When unstrained GaP (zinc blende, F-43m) is measured, the highest zone-centre phonon is 367.3 cm⁻¹ (300 K, Raman scattering).
Q: What does GGA-PBEsol give for GaP (-0.75% biaxial strain in the (001) plane) (remark: without LO-TO splitting)?
A: The maximum zone-center phonon frequency (no LO-TO splitting) is 361 cm^-1.

Task: estimate the PET-OMat-S (machine-learned potential) result for Ti2RhCu [P4mm] (remark: without LO-TO splitting).
Answer: maximum zone-center phonon frequency (no LO-TO splitting) 289 cm^-1

Q: What does r²SCAN give for NaIn2 [#194] (remark: without LO-TO splitting)?
A: The maximum zone-center phonon frequency (no LO-TO splitting) is 159 cm^-1.

Task: estimate the PET-OMAD-S (machine-learned potential) result for Al2NP [#160] (remark: without LO-TO splitting).
Answer: maximum zone-center phonon frequency (no LO-TO splitting) 647 cm^-1

Task: estimate the GGA-PBEsol result for ZrHf2C3 [Immm] (remark: without LO-TO splitting).
Answer: maximum zone-center phonon frequency (no LO-TO splitting) 635 cm^-1

Q: What does r²SCAN give for D022 TiAl3 [#139] (+1.5% biaxial strain in the (001) plane) (remark: without LO-TO splitting)?
A: The maximum zone-center phonon frequency (no LO-TO splitting) is 340 cm^-1.

Q: What does GGA-PBEsol give for Au2PdSn [P-6m2] (remark: without LO-TO splitting)?
A: The maximum zone-center phonon frequency (no LO-TO splitting) is 172 cm^-1.

Q: What does GGA-PBEsol give for Pb2CdTe3 [#164] (remark: without LO-TO splitting)?
A: The maximum zone-center phonon frequency (no LO-TO splitting) is 119 cm^-1.

Q: What does r²SCAN give for α-Ti (-3.6% biaxial strain in the (0001) plane, other dimensions held) (remark: without LO-TO splitting)?
A: The maximum zone-center phonon frequency (no LO-TO splitting) is 206 cm^-1.

Q: What does GGA-PBEsol give for cubic antiperovskite Ca3NSb (-3% biaxial strain in the (111) plane) (remark: without LO-TO splitting)?
A: The maximum zone-center phonon frequency (no LO-TO splitting) is 350 cm^-1.

Task: estimate the WC result for fluorite-type AuGa2 (at 10 GPa) (remark: without LO-TO splitting).
Answer: maximum zone-center phonon frequency (no LO-TO splitting) 185 cm^-1

Experiment gives ZnGeN2 (Pna21) a highest zone-centre phonon of 785.9 cm⁻¹ (single crystal, polarized micro-Raman).
Task: estimate the LDA result for ZnGeN2 [R-3m] (remark: without LO-TO splitting).
Answer: maximum zone-center phonon frequency (no LO-TO splitting) 643 cm^-1

Q: What does GGA-PBEsol give for B2 MgAg [Pm-3m] (at 2.5 GPa) (remark: without LO-TO splitting)?
A: The maximum zone-center phonon frequency (no LO-TO splitting) is 222 cm^-1.

Experiment gives K2Si4O9 (P-1) a highest zone-centre phonon of 1154 cm⁻¹ (powder, micro-Raman).
Q: What does r²SCAN give for K2Si4O9 [P63/m] (remark: without LO-TO splitting)?
A: The maximum zone-center phonon frequency (no LO-TO splitting) is 1206 cm^-1.

Q: What does r²SCAN give for InTiTaO6 [#33] (remark: without LO-TO splitting)?
A: The maximum zone-center phonon frequency (no LO-TO splitting) is 841 cm^-1.

Q: What does GGA-PBEsol give for Pb2SnS2Se [#164] (remark: without LO-TO splitting)?
A: The maximum zone-center phonon frequency (no LO-TO splitting) is 223 cm^-1.